Calculated properties

According to DFT (PBEsol), BaIn4 (I4/mmm) has a resistivity at 300 K of 27 μΩ cm.
At the DFT (PBEsol) level, Cu2SrSb2 (P-3m1, No. 164) shows a formation energy of -0.3 eV/atom.
According to DFT (PBEsol), GaAlN2 (P3m1) has a static dielectric constant of 9.
According to PET-OMat-S (machine-learned potential), NbTaMo2 (Cmmm) has a volume of 17 Å³/atom.
According to r2SCAN meta-GGA, ordered K0.5Na0.5TiO2 (R-3m, No. 166) has a formation energy of -2.6 eV/atom.
According to r2SCAN meta-GGA, Li5NiO4 (C2/m) has a density of 3.28 g/cm³, an energy above competing phases of 74 meV/atom and a cohesive energy of 4.13 eV/atom.
At the DFT (PBEsol) level, wurtzite ZnS shows a hole mass (harmonic mean over directions) of 0.426 m_e. Experimentally, it has a hole mass of 1.4 m_e (along c, top).
At the DFT (PBEsol) level, ordered TaW0.5Mo0.5(010) (Immm, No. 71) (9.2 Å slab) shows a surface energy of 2.9 J/m2.
According to r2SCAN meta-GGA, SnSi4O25As6 (R-3, No. 148) has a density of 3.54 g/cm³, an energy above competing phases of 22 meV/atom and a cohesive energy of 4.92 eV/atom.
At the r2SCAN+rVV10 level, HfPbF8 (P4/mmm, No. 123) shows a calculated band gap of 2.9 eV.
According to r2SCAN meta-GGA, VMoC (P3m1) has a volume of 12 Å³/atom.
According to r2SCAN+rVV10, Ca2GaH2 (I4/mmm) (remark: the magnetic order is undecided) has a largest atomic moment of 0.33 μB, a magnetisation of 0.13 T, a size of the spin polarisation at Fermi level of 35 % and a lead of parallel spins over the best other order of 0.0 meV per magnetic atom.
At the r2SCAN meta-GGA level, Na5CN2 (R-3m) shows a least plasma energy over polarisations of 1.39 eV, a share of sunlight that a flat surface absorbs of 26 %, a plasmonic quality −ε1/ε2 at 800 nm of 0.19, a reflectance at 800 nm of 77 %, a transmittance of daylight through a film 10 nm thick of 76 % and a contrast of the reflectance between polarisations at 800 nm of 27 points.
According to DFT (PBE), ScPrGe (I4/mmm, No. 139) has a formation energy of -0.7 eV/atom.
According to DFT (PBE), Al2NiMg2Y (Cmcm, No. 63) has a formation energy of -0.4 eV/atom.
According to r2SCAN meta-GGA, CoFe2Mn (F-43m, No. 216) has a volume of 12 Å³/atom.
According to DFT (PBE), Sn4Ni5Zr4 (P-43m, No. 215) has a density of 7.90 g/cm³, an energy above competing phases of 49 meV/atom, a cohesive energy of 5.31 eV/atom and a states at Fermi level of 0.39 per eV per atom.
At the DFT (PBEsol) level, B20 RuSi shows a Poisson's ratio (Hill average) of 0.294, a longitudinal speed of sound in a polycrystal of 6.742 km/s, a transverse speed of sound in a polycrystal of 3.644 km/s and an elastic Debye temperature of 516.3 K.
According to DFT (PBE), CaNpO4 (R-3m) has a largest atomic moment of 0.97 μB, a magnetisation of 0.15 T, a size of the spin polarisation at Fermi level of 100 % and a lead of parallel spins over the best other order of 1 meV per magnetic atom.
At the r2SCAN+U level, CoLi3F6 (Pna21, No. 33) (remark: the magnetic order is undecided) shows a magnetic moment of 0.0 μB/atom.
According to DFT-LDA, half-Heusler LuPtSb (F-43m) has a volume of 22 Å³/atom.
At the r2SCAN meta-GGA level, TlNaSe (F-43m, No. 216) shows a density of 6.09 g/cm³, an energy above competing phases of 202 meV/atom and a cohesive energy of 2.55 eV/atom.
According to PET-OMAD-S (machine-learned potential), TiZrHfN3 (I4mm, No. 107) has an elastic constant C44 of 114.8 GPa, a Poisson's ratio (Hill average) of 0.251, a longitudinal speed of sound in a polycrystal of 7.012 km/s, a transverse speed of sound in a polycrystal of 4.042 km/s and an elastic Debye temperature of 602.1 K.
At the r2SCAN meta-GGA level, FeAs2P2 (C2221, No. 20) (remark: without LO-TO splitting) shows a highest zone-center phonon of 444 cm-1.